Calculated properties

Q: What does DFT-r2SCAN give for Ag5BiF8 [I-4m2]?
A: The position of the strongest Raman peak is 261 cm^-1, the percentage of the total Raman spectral area in the strongest line is 27, the Raman efficiency (strongest line) is 150 ×10⁻⁹ per cm per sr, the total Raman efficiency S_tot is 560 ×10⁻⁹ per cm per sr and the directionally averaged high-frequency permittivity is 3.75.

Q: What does r2SCAN+rVV10 and r2SCAN give for MgCdTe₂ [Pmn2₁]?
A: The position of the strongest Raman peak is 51 cm^-1, the percentage of the total Raman spectral area in the strongest line is 36, the Raman efficiency (strongest line) is 150 ×10⁻⁹ per cm per sr, the total Raman efficiency S_tot is 420 ×10⁻⁹ per cm per sr and the directionally averaged high-frequency permittivity is 5.99.

Task: estimate the r2SCAN+rVV10 and r2SCAN result for Al(OH)2Br·2H2O [C2/c].
Answer: position of the strongest Raman peak 3528 cm^-1, percentage of the total Raman spectral area in the strongest line 24, Raman efficiency (strongest line) 100 ×10⁻⁹ per cm per sr, total Raman efficiency S_tot 430 ×10⁻⁹ per cm per sr and directionally averaged high-frequency permittivity 2.44

Task: estimate the r2SCAN+rVV10 and r2SCAN result for SnS [Cmc2₁].
Answer: position of the strongest Raman peak 186 cm^-1, percentage of the total Raman spectral area in the strongest line 32, Raman efficiency (strongest line) 21000 ×10⁻⁹ per cm per sr, total Raman efficiency S_tot 67000 ×10⁻⁹ per cm per sr and directionally averaged high-frequency permittivity 11.98
As measured, SnS (Pnma) has an electronic permittivity of 14 (single crystal, along c, 300 K, oscillator fit to polarised far-infrared reflectivity).

Task: estimate the DFT-r2SCAN result for CaInAlF₆ [P312].
Answer: position of the strongest Raman peak 521 cm^-1, percentage of the total Raman spectral area in the strongest line 42, Raman efficiency (strongest line) 14 ×10⁻⁹ per cm per sr, total Raman efficiency S_tot 34 ×10⁻⁹ per cm per sr and directionally averaged high-frequency permittivity 2.31

Q: What does DFT-r2SCAN give for BaZnTe2O7 [Ama2]?
A: The position of the strongest Raman peak is 787 cm^-1, the percentage of the total Raman spectral area in the strongest line is 21, the Raman efficiency (strongest line) is 240 ×10⁻⁹ per cm per sr, the total Raman efficiency S_tot is 1100 ×10⁻⁹ per cm per sr and the directionally averaged high-frequency permittivity is 3.98.

Q: What does DFT-r2SCAN give for Ga₅O₇(OH) [P6₃mc]?
A: The position of the strongest Raman peak is 3546 cm^-1, the percentage of the total Raman spectral area in the strongest line is 32, the Raman efficiency (strongest line) is 46 ×10⁻⁹ per cm per sr, the total Raman efficiency S_tot is 140 ×10⁻⁹ per cm per sr and the directionally averaged high-frequency permittivity is 3.78.

Task: estimate the DFT-r2SCAN result for BiGeF₇ [P2₁].
Answer: position of the strongest Raman peak 655 cm^-1, percentage of the total Raman spectral area in the strongest line 28, Raman efficiency (strongest line) 54 ×10⁻⁹ per cm per sr, total Raman efficiency S_tot 190 ×10⁻⁹ per cm per sr and directionally averaged high-frequency permittivity 2.54

Q: What does r2SCAN+rVV10 and r2SCAN give for BaGa₂Se₄ [Cccm]?
A: The position of the strongest Raman peak is 199 cm^-1, the percentage of the total Raman spectral area in the strongest line is 29, the Raman efficiency (strongest line) is 1400 ×10⁻⁹ per cm per sr, the total Raman efficiency S_tot is 4900 ×10⁻⁹ per cm per sr and the directionally averaged high-frequency permittivity is 5.50.

Q: What does DFT-r2SCAN give for Ba₂La₂ZnW₂O₁₂ [R-3]?
A: The position of the strongest Raman peak is 837 cm^-1, the percentage of the total Raman spectral area in the strongest line is 24, the Raman efficiency (strongest line) is 300 ×10⁻⁹ per cm per sr, the total Raman efficiency S_tot is 1300 ×10⁻⁹ per cm per sr and the directionally averaged high-frequency permittivity is 4.59.

Task: estimate the DFT-r2SCAN result for wurtzite GeSi.
Answer: position of the strongest Raman peak 412 cm^-1, percentage of the total Raman spectral area in the strongest line 42, Raman efficiency (strongest line) 2100 ×10⁻⁹ per cm per sr, total Raman efficiency S_tot 5100 ×10⁻⁹ per cm per sr and directionally averaged high-frequency permittivity 12.61

Q: What does DFT-r2SCAN give for W3Mo [Fm-3m]?
A: The position of the strongest Raman peak is 177 cm^-1.